{"compound": "Gd(OH)3", "space_group": "P63/m", "method": "r²SCAN", "phonon cut-off frequency ν_max [cm⁻¹]": 3805, "ω_LO,max at Γ [cm⁻¹]": 3805, "average phonon frequency [cm⁻¹]": 869, "Debye temperature from the mean phonon frequency [K]": 1667, "largest gap in the phonon spectrum [cm⁻¹]": 2974, "zero-point energy (ZPE) [meV atom⁻¹]": 161.6}
{"compound": "Na2ZnF5", "space_group": "Immm, orthorhombic", "method": "r²SCAN", "electric field gradient V_zz at Na [×10²¹ V/m²]": 0.71, "electric field gradient asymmetry η at the sodium nucleus": 0.73, "magnitude of C_Q(Na) [MHz]": 1.78, "position of the highest-frequency peak in the sodium NQR spectrum [MHz]": 0.968, "electric field gradient V_zz at Zn [×10²¹ V/m²]": -1.34, "electric field gradient asymmetry η at the zinc nucleus": 0.38}
{"compound": "Zn3BeSe4", "space_group": "P-43m, cubic", "method": "r²SCAN", "remark": "without LO-TO splitting", "ω_max(Γ) [cm⁻¹]": 446}
{"compound": "Bi3O2F5", "space_group": "Pnma", "method": "r²SCAN", "convex hull distance ΔE_hull [meV atom⁻¹]": 16, "cohesion energy [eV per atom]": 3.91, "calculated density [g/cm3]": 8.52, "E_form (SOC) [eV per atom]": -2.053}
{"compound": "tetragonal PbTiO3", "method": "r²SCAN", "lowest ω_opt(Γ) (< 0 if imaginary) [cm⁻¹]": 98.85, "average high-frequency dielectric constant": 5.935, "directionally averaged long-wavelength refractive index": 2.436, "n_e − n_o": -0.064, "experiment": "electronic permittivity = 7 (300 K), refractive index = 2.668 (ceramic, at 633 nm, 300 K, ellipsometry)"}
{"compound": "Fm-3m LiF(100) on Pnma PbBi2S4(001)", "method": "r2SCAN+rVV10", "work of separation [J m⁻²]": 0.213, "shortest interfacial contact distance [Å]": 2.69, "interface dipole potential step ΔV [eV]": -0.434}
{"compound": "MoPd9Ag2", "space_group": "P4/mmm, tetragonal", "method": "r²SCAN", "electric field gradient V_zz at Mo [×10²¹ V/m²]": 1.11, "electric field gradient asymmetry η at the molybdenum nucleus": 0.00, "magnitude of C_Q(Mo) [MHz]": 0.590, "position of the highest-frequency peak in the molybdenum NQR spectrum [MHz]": 0.177, "electric field gradient V_zz at Ag [×10²¹ V/m²]": 1.23, "electric field gradient asymmetry η at the silver nucleus": 0.00}
{"compound": "Ba2YGeSe5", "space_group": "Cmc2_1, orthorhombic", "method": "r2SCAN+rVV10", "d_NN(Ge–Se) [Å]": 2.39, "d_NN(Y–Se) [Å]": 2.74, "d_NN(Ba–Se) [Å]": 3.25}
{"compound": "BaLaAgTe3", "space_group": "Cmcm, orthorhombic", "method": "HSE", "calculated band gap [eV]": 1.6}
{"compound": "AlN", "space_group": "F-43m", "method": "rVV10", "formation energy [eV per atom]": -1.5, "experiment": "AlN (P63mc): formation enthalpy = -318 kJ/mol (298 K, Kubaschewski thermochemical tables)"}
{"compound": "La6CoIrIn2", "space_group": "I4/mmm, tetragonal", "method": "r²SCAN", "DOS(E_F) (with SOC) [per eV per atom]": 1.00}
{"compound": "V2Se3", "space_group": "P21/m", "method": "r²SCAN", "mean V Bader volume [Å³]": 10.6, "mean Se Bader volume [Å³]": 26.3}